First-principles data

Mg3 S1 Se2 (Immm), -1% isotropic strain within the (001) plane; r2SCAN meta-GGA (remark: without LO-TO splitting); highest zone-center phonon 263 cm⁻¹
KLuW2O8 (potassium lutetium tungstate) (C2/c); RPBE; lattice constant a 11.079 Å; lattice constant b 10.444 Å; lattice constant c 7.778 Å; cell angle β 131.74 degrees; vs observed: a = 10.576, b = 10.214, c = 7.487 Å (single crystal, single-crystal X-ray diffraction, on the paper's own axes)
Ba1 Sb1 (P-6m2); r2SCAN+rVV10; isochoric specific heat at 298 K 0.189 J/(g K)
Br8 Cd1 Mn3 (R-3m); r2SCAN+U+rVV10 shifted to the HSE06 gap; onset of direct absorption at 1 per μm 4.61 eV; calculated onset above band gap 0.83 eV; onset of direct absorption at 10 per μm 5.34 eV; direct absorption at 589 nm 0.00 per μm; efficiency of an ideal solar cell 0.5 μm thick by direct absorption 0.0 %